1. trihafnium tetranitride (R3̄m, #166): r2SCAN Fröhlich polaron constant α of conduction electrons 1.21, polaronic binding energy of a conduction electron 83 meV, electron polaron mass 0.80 m_0, hole polaron coupling constant (Froehlich alpha) 0.920, polaron binding energy Ep (holes) 63 meV, h⁺ polaron eff. mass 0.50 m_0
2. GdYAgIn (F4̄3m, #216): r2SCAN average Bader charge of Gd 1.32 e, average Bader charge of Y 1.54 e, average Bader charge of Ag -1.22 e, average Bader charge of In -1.64 e
3. EuNiF₅ (C2/c, #15): r2SCAN+U rigidity modulus 33.8 GPa, elastic modulus (E) 89.0 GPa, Poisson's coefficient ν 0.31, mass density 4.91 g/cm3, modulus of hydrostatic compression 79.6 GPa, universal elastic anisotropy index 4.1
4. MoCoPt₆ (P4/mmm, #123): HSE06 (remark: not the ground state) net magnetic moment μ 0.00 μB per atom
5. Ba₂Mg₃In₄Al (C222, #21), Sn-for-Mg substitution (4-fold site), 1 of 9 replaced: r2SCAN a-axis lattice constant 6.837 angstrom, lattice constant b 6.881 angstrom, lattice parameter c 12.26 angstrom, mean dopant–neighbour distance over the 4 closest atoms 2.935 angstrom, per-atom volume change ΔV/V0 0.369 %
6. CoSi₂/BP (001) interface: r2SCAN with HSE06 band edges (remark: this method failed a lab check: a barrier's change between two contacts on one III–V crystal; this method failed a lab check: a barrier's change between two nitrides or other such compounds on Si or Ge) n-type SBH 1.05 eV, p-type SBH 0.900 eV
7. Sr₂Cu₂HgO₂Se₂ (I4/mmm, #139): LDA atomic volume 17.5 Å³ per atom
8. Cs3Rb2CuSb2 (R-3m): r2SCAN+rVV10 occupation n_5p per Cs atom 6.0, occupied Cs 5p band centre relative to the VBM -10.10 eV, occupation n_4p per Rb atom 6.0, occupied Rb 4p band centre relative to the VBM -12.72 eV, occupation n_3d per Cu atom 9.8, occupied Cu 3d band centre relative to the VBM -1.99 eV
9. Cu2ZnSiS4 (Pmn21): HSE06+D3 atomic volume 17.6 Å³ per atom [experiment: volume 18.26 Å³/atom (296 K, diffraction)]
10. thallium mononitrate-II (P3₁, #144): r2SCAN ΔE_hull 0.0 meV/atom, cohesion energy 3.67 eV per atom, mass density 5.87 g/cm3, formation energy per atom including spin-orbit coupling -0.553 eV per atom [experiment: TlNO3 (Pnma): density 5.56 g/cm³ (294.6 K), formation enthalpy -244 kJ/mol (298 K)]
11. Ni₂CuAl₄ (C2/m, #12): PET-OMat-S (machine-learned potential) atomic volume 13.7 Å³ per atom
12. K3YSc2Se6 (C2/m): r2SCAN+rVV10 ΔE_hull 7 meV/atom, cohesion energy 4.59 eV per atom, mass density 4.00 g/cm3